Calculated properties

crystal & symmetry & case & method & remark & result & experiment \\
\hline
hexagonal LuNiP & P$\bar{6}$m2 & wavelength: 633, thickness: 10 & GGA-PBE & - & chroma C* 28; flat-surface solar absorptance 51 %; visible light transmittance of a 10 nm thick film 43 %; width of the energy window where the principal components of Re ε differ in sign 0.00 eV & - \\
cubic Ca$_{3}$Bi$_{2}$Ti$_{3}$O$_{12}$ & Ia$\bar{3}$d & - & r²SCAN & - & high-frequency dielectric constant 4.53; frequency of the lowest Γ-point optical mode 35 cm^-1; highest Γ-point phonon frequency including LO–TO splitting 797 cm^-1 & - \\
triclinic iodine trichloride & P$\bar{1}$ & - & diffusion Monte Carlo on cohesion (with LDA's fixed nodes, against r²SCAN+rVV10) & - & DMC correction to the cohesive energy -0.16 eV/atom & - \\
cubic cesium auride & Pm$\bar{3}$m & - & r²SCAN & - & Voigt–Reuss–Hill shear modulus 8.12 GPa; E$_{VRH}$ 20.41 GPa; elastic stiffness constant C$_{11}$ 22.35 GPa; elastic stiffness constant C$_{12}$ 9.72 GPa; elastic stiffness constant C$_{44}$ 9.61 GPa & - \\
tetragonal ordered AlP$_{0.25}$As$_{0.75}$ & I$\bar{4}$2m & - & HSE06@PBE & - & calculated bandgap 2.0 eV & - \\
IrAu3Be2 & P4/mmm & - & r²SCAN & - & crystallographic density D$_{x}$ 16.18 g/cm³; energy of cohesion 4.48 eV/atom; D(E$_{F}$) 0.20 per eV per atom & - \\
LiRuO3 & P6322 & - & r²SCAN & - & magnetic moment per atom 0.0 μB per atom & - \\
triclinic VSeS$_{3}$ & P$\bar{1}$ & - & r²SCAN+rVV10 & - & formation enthalpy -0.6 eV/atom & - \\
orthorhombic CuMnTeI & I2$_{1}$2$_{1}$2$_{1}$ & - & a study of an altermagnet's splitting in HSE06 (with r²SCAN's k-mesh correction) & from a coarse k-mesh & HSE06 mean altermagnetic band splitting 0.085 eV & - \\
rhombohedral ZnPtF$_{6}$ & R$\bar{3}$ & - & r²SCAN & - & magnetic moment per atom 0.0 μB per atom & - \\
tetragonal ordered Sr$_{0.5}$Ca$_{0.5}$O & P4/mmm & - & PBE+D3 & doubtful: it includes the strain energy of another functional's geometry & mixing energy relative to SrO and CaO in the Fm$\bar{3}$m structure 51.06 meV per atom & - \\
tetragonal ordered In$_{0.5}$Sc$_{0.5}$N & P$\bar{4}$m2 & - & GGA-PBEsol & - & calculated bandgap 1.2 eV & - \\
rhombohedral TiMoCN & R3m & - & r²SCAN+rVV10 & doubtful: it includes the strain energy of another functional's geometry & formation enthalpy -0.9 eV/atom & - \\
rhombohedral InAlO$_{3}$ & R3c & - & r²SCAN & - & hole effective mass in the heaviest direction 3.18 m_e; separation ΔE between the top valence band and the next lower band at the hole band edge 0.00 eV; closest approach in energy of the next band to the lowest conduction band in the vicinity of the CBM 2.08 eV; minimum energy spacing between the highest and second-highest valence bands near the band edge 0.00 eV & - \\
L12 MgAg$_{3}$ & - & - & r²SCAN & - & volume per atom 17 Å³ per atom & volume 17.34 Å³/atom (diffraction) \\
triclinic LiCl$_{3}$·2H$_{2}$O & P1 & - & r²SCAN+rVV10 & - & formation enthalpy -1.1 eV/atom & - \\
orthorhombic KSrRuO$_{4}$ & Cmcm & - & r²SCAN & - & calculated smallest direct gap 0.46 eV & - \\
LiScZnP2 & P3m1 & - & r²SCAN & - & shear modulus μ 62 GPa; elastic modulus 149 GPa & - \\
orthorhombic PbGeSiN$_{4}$ & I2$_{1}$2$_{1}$2$_{1}$ & - & GGA-PBEsol & - & volume per atom 12 Å³ per atom & - \\
tetragonal BaSr$_{2}$B$_{2}$N$_{4}$ & I4/mmm & - & HSE & - & calculated bandgap 3.1 eV & - \\
cubic BaSrHgSn & F$\bar{4}$3m & - & r²SCAN & - & formation enthalpy -0.7 eV/atom & - \\
hexagonal LaGa$_{2}$ & P6/mmm & lattice parameters set to YGa$_{2}$ values & GGA-PBEsol & - & average nearest-neighbour interatomic distance 2.647 Å; ⟨d$_{NN}$⟩ (La site, 12-fold coordination) 3.138 Å & - \\
SnS:Na ([Na] = 10^18.6 cm⁻³, growth temperature 350 °C, anion share 1) & - & - & VASP (PBEsol with hybrid band edges) & in holes, at the solubility limit & common logarithm of the doping limit per cubic centimetre 19.86 & - \\
tetragonal NdBi$_{2}$AuO$_{4}$ & P4/mmm & - & r²SCAN & - & crystallographic density D$_{x}$ 9.73 g/cm³; energy above the convex hull of competing phases 76 meV per atom & - \\
orthorhombic Ta$_{3}$Se$_{2}$ & Aem2 & - & GGA-PBE & - & volume per atom 24 Å³ per atom & - \\
K2PdCl4 & P4/mmm & - & TPSS & doubtful: it includes the strain energy of another functional's geometry & formation enthalpy -1.4 eV/atom & formation enthalpy -1095 kJ/mol (298.15 K) \\
cotunnite-type stannous chloride & - & - & HSE & - & calculated smallest direct gap 4.22 eV & band gap 3.9 eV \\
tungsten aluminum boride MAB phase & - & - & PBEsol with the coupling to phonons & - & electronic specific heat coefficient γ 1.73 mJ/(mol K²) & - \\
rhombohedral AlBAs$_{2}$ & R3m & - & GGA-PBEsol & without LO-TO splitting & top zone-centre optical mode 631 cm^-1 & - \\
orthorhombic Cs$_{5}$Cu$_{2}$F$_{8}$ & Immm & - & GGA-PBE & - & crystallographic density D$_{x}$ 3.76 g/cm³; energy above the convex hull of competing phases 69 meV per atom; energy of cohesion 3.55 eV/atom & - \\
orthorhombic BeCN$_{2}$ & Cmc2$_{1}$ & - & r²SCAN & - & energy above the convex hull of competing phases -82 meV per atom & - \\
defect chalcopyrite cadmium gallium telluride & - & - & r²SCAN+rVV10 & - & volume per atom 32 Å³ per atom & volume 31.32 Å³/atom (diffraction) \\